Lattice constant a: theory against experiment

Ni2In-type Mn2Sn (P63/mmc): expt.: 4.379 Å (Ni2In type); 4.404 Å (C7); 4.38 Å (diffraction) | calculated: PBE 4.495 Å; PBEsol 4.425 Å
Pd5CdSe (P4/mmm): expt.: 4.006 Å (powder XRD) | calculated: r2SCAN 4.026 Å; PBEsol 3.997 Å; PBE 4.066 Å
LuAuSi (P-6m2): expt.: 4.267 Å (single crystal, single-crystal diffractometry) | calculated: r2SCAN 4.281 Å
EuRu4P12 (Im-3): expt.: 8.041 Å (X-ray diffraction) | calculated: LDA 7.971 Å; PBE+U 8.099 Å
Hf6Ni16Ge7 (Fm-3m): expt.: 11.606 Å (Mg6Cu16Si7 type) | calculated: PBE 11.59 Å; PBEsol 11.46 Å
Y2Mo2O7 (Fd-3m): expt.: 10.23 Å (diffraction) | calculated: r2SCAN 10.28 Å; PBEsol 10.21 Å
K2UO4 (I4/mmm): expt.: 4.34 Å (K2NiF4 type); 4.335 Å (K2MgF4 type); 4.332 Å (K2NiF4 type); 4.332 Å (powder, 295 K, X-ray diffraction) | calculated: r2SCAN 4.34 Å; PBEsol 4.318 Å; HSE06 4.345 Å
CaMn2Sb2 (P-3m1): expt.: 4.536 Å (single crystal, single-crystal XRD) | calculated: PBEsol 4.355 Å; PBE 4.457 Å
YbMn2Sb2 (P-3m1): expt.: 4.524 Å (300 K, powder XRD); 4.522 Å (diffraction); 4.526 Å (X-ray diffraction) | calculated: PBEsol 4.347 Å
UFeAl (P-62m): expt.: 6.672 Å (hexagonal, X-ray diffraction) | calculated: PBEsol 6.425 Å
Li2ZrN2 (P-3m1): expt.: 3.282 Å; 3.285 Å (powder diffraction) | calculated: PBEsol 3.259 Å; PBE 3.287 Å
SrIn2As2 (P63/mmc): expt.: 4.222 Å (hexagonal EuIn2P2 type, single crystal, 200 K, single-crystal X-ray diffraction) | calculated: optB86b-vdW 4.261 Å; PBE0 4.244 Å; LDA 4.184 Å; PBEsol 4.227 Å; PBE 4.301 Å